{"compound": "Cu3GaAl2Se6", "space_group": "C2, No. 5", "method": "DFT-HSE06", "remark": "doubtful: it includes the strain energy of another functional's geometry", "formation energy [eV/atom]": -0.75}
{"compound": "Zr3Co2Sn3", "space_group": "Cmcm, No. 63", "method": "DFT-r2SCAN", "electrons per atom (filled shells, Sn 5p)": 3.0, "band centre from the Fermi level (filled shells, Sn 5p) [eV]": -3.23}
{"compound": "Pb3SnSTe3", "space_group": "R3m, No. 160", "method": "DFT (LDA)", "lowest optical phonon at the zone centre (negative if imaginary) [cm⁻¹]": 24.44}
{"compound": "TaWS3Se", "space_group": "Cm", "system": "sheet, 2 layers", "method": "r²SCAN+D3(BJ)", "density of states within about 0.2 eV of the Fermi level [states/eV per atom]": 0.438}
{"compound": "Zr3Y on an a-HfO2 substrate", "method": "r²SCAN with HSE06 band edges", "remark": "a learned potential made the glass; doubtful", "hole barrier [eV]": 4.50}
{"compound": "Li2Cu4GeSi", "space_group": "P4/mmm", "method": "DFT-r2SCAN", "bulk modulus [GPa]": 108}
{"compound": "V14MoAl", "space_group": "P4/mmm, No. 123", "method": "DFT-r2SCAN", "nearest neighbours (V–V) [Å]": 2.55, "nearest neighbours (V–Mo) [Å]": 2.59, "nearest neighbours (V–Al) [Å]": 2.65}
{"compound": "CdPSe3 on InSe", "method": "r²SCAN+rVV10 with HSE06 band edges", "remark": "this method failed a lab check: barrier for holes", "hole barrier from the lower sheet into the upper [eV]": -0.218}
{"compound": "CuGeON", "space_group": "Pmc21, No. 26", "method": "r²SCAN + spin-orbit coupling", "remark": "The undoped crystal's own electrons and holes change the coefficient by 10 μV/K or more up to 10¹⁸ per cm³ at 900 K, and the second set's often at heavier doping and lower temperature too. Those values hang on the gap, and on giving electrons and holes the same relaxation time. r2SCAN usually makes a gap too narrow. HSE06 gives these bands a gap of 2.30 eV", "undoped Seebeck coefficient (600 K) [μV/K]": -399, "undoped Seebeck coefficient (900 K) [μV/K]": -280}
{"compound": "Ba2Mg2As2O", "space_group": "P63/mmc, No. 194", "method": "r²SCAN+rVV10", "electrons per atom (filled shells, Ba 5p)": 5.9, "band centre from the valence band top (filled shells, Ba 5p) [eV]": -12.55, "electrons per atom (filled shells, As 4s)": 1.8, "band centre from the valence band top (filled shells, As 4s) [eV]": -9.29, "electrons per atom (filled shells, As 4p)": 4.9, "band centre from the valence band top (filled shells, As 4p) [eV]": -1.19}
{"compound": "CdSiAsP", "space_group": "I212121, No. 24", "method": "DFT-r2SCAN", "electrons per atom (filled shells, Cd 4d)": 10, "band centre from the valence band top (filled shells, Cd 4d) [eV]": -8.40, "electrons per atom (filled shells, Si 3p)": 2.4, "electrons per atom (filled shells, As 4s)": 1.6, "band centre from the valence band top (filled shells, As 4s) [eV]": -10.76, "electrons per atom (filled shells, As 4p)": 4.0}
{"compound": "orthorhombic Sr2VO4", "method": "r²SCAN+U", "calculated least direct gap [eV]": 1.13, "measured": "Sr2VO4 (I4/mmm): band gap 0.2 eV (film, optical conductivity)"}
{"compound": "a-Ge–Sb–Te (19 at.% Ge, 22 at.% Sb and 59 at.% Te)", "method": "r²SCAN+rVV10", "remark": "a learned potential made the glass", "density [g/cm³]": 5.669, "Young's modulus [GPa]": 22.138, "mean coordination": 2.748, "mean bond length [Å]": 2.800, "formation energy [eV/atom]": 0.027}
{"compound": "chalcopyrite CuGaSe2", "system": "Se_Ga", "method": "r²SCAN with HSE06 band edges", "zero phonon line (hole capture at charge -1) [eV]": 0.85, "relaxation energy (hole capture at charge -1) [eV]": 0.11, "emission peak if radiative (hole capture at charge -1) [eV]": 0.73, "emission width at 300 K (hole capture at charge -1) [eV]": 0.18}
{"compound": "Sc2Co2Si", "space_group": "Immm, No. 71", "method": "DFT-r2SCAN", "plasma frequency [eV]": 3.43, "rms Fermi velocity [×10⁵ m/s]": 3.86, "resistivity times mean free path [×10⁻¹⁶ Ω m²]": 19.3, "lowest plasma frequency [eV]": 1.96, "highest plasma frequency [eV]": 5.10, "resistivity times mean free path along best axis [×10⁻¹⁶ Ω m²]": 9.82}
{"compound": "AuZnGaSe3", "space_group": "Cm, No. 8", "method": "PET-MAD-S 1.6 (machine-learned potential)", "lowest optical phonon at the zone centre (negative if imaginary) [cm⁻¹]": 23.32}
{"compound": "Tm(SeO3)Cl", "space_group": "Pnma", "system": "at 300 K", "method": "DFT-r2SCAN", "frequency below which heat is carried in 100 nm grains (50%) [cm-1]": 48, "frequency below which heat is carried in 100 nm grains (90%) [cm-1]": 170}
{"compound": "MnCo3Ga4", "space_group": "P4/mmm, No. 123", "system": "+3% uniaxial strain along [001], other dimensions held", "method": "DFT-r2SCAN", "density of states within about 0.2 eV of the Fermi level [states/eV per atom]": 0.492, "spin polarisation near the Fermi level [%]": -2.80, "largest spin moment on one atom [μB]": 3.462, "energy relative to the unstrained cell [meV/atom]": 10.70, "uniaxial stress, positive in tension [GPa]": 2.796}
{"compound": "SrMg2Sb2O8", "space_group": "P-3", "method": "DFT-PBEsol", "remark": "doubtful", "hole mass (harmonic mean over directions) [m_e]": 6.119}
{"compound": "La2NiPdP2", "space_group": "P-6m2, No. 187", "method": "DFT-r2SCAN", "unscreened plasma energy of free electrons [eV]": 2.55, "least unscreened plasma energy over polarisations [eV]": 1.32, "lowest plasmon [eV]": 14.36, "sunlight absorbed by an opaque piece [%]": 56, "daylight through a 10 nm film [%]": 29, "width of hyperbolic range [eV]": 0.18}
{"compound": "Hf3Pt2AuZn3", "space_group": "P-62m, No. 189", "method": "DFT-r2SCAN", "electrons per atom (filled shells, Hf 5d)": 3.2, "band centre from the Fermi level (filled shells, Hf 5d) [eV]": -2.77, "electrons per atom (filled shells, Pt 5d)": 8.9, "band centre from the Fermi level (filled shells, Pt 5d) [eV]": -4.25, "electrons per atom (filled shells, Au 5d)": 9.6, "band centre from the Fermi level (filled shells, Au 5d) [eV]": -5.42}
{"compound": "Ag2ThBr6", "space_group": "Pnnm", "method": "r²SCAN+rVV10", "energy above hull [meV/atom]": 32, "cohesive energy [eV/atom]": 3.66, "density [g/cm³]": 5.62, "formation energy with spin-orbit coupling [eV/atom]": -1.256}
{"compound": "I4/mmm MoSi2(001) on Fm-3m Al(100)", "method": "r²SCAN+rVV10", "work of separation [J/m²]": 2.45, "shortest distance across [Å]": 2.42, "contact potential [eV]": 0.26}
{"compound": "Hf2TiS6", "space_group": "R-3, No. 148", "method": "PET-MAD-S 1.6 (machine-learned potential)", "remark": "doubtful: it includes the strain energy of another functional's geometry", "formation energy [eV/atom]": -1.73}